[DFT (r2SCAN)] orthorhombic SmZn3 (space group Pnma): mean Bader effective charge Q_B of Sm = 1.42 e, mean Bader effective charge Q_B of Zn = -0.47 e
[DFT (r2SCAN)] VPt (space group Pmma): mean atomic volume = 14.3 Å³ per atom; vs experimental value: VPt (P4/mmm): volume = 14.08 Å³/atom (diffraction)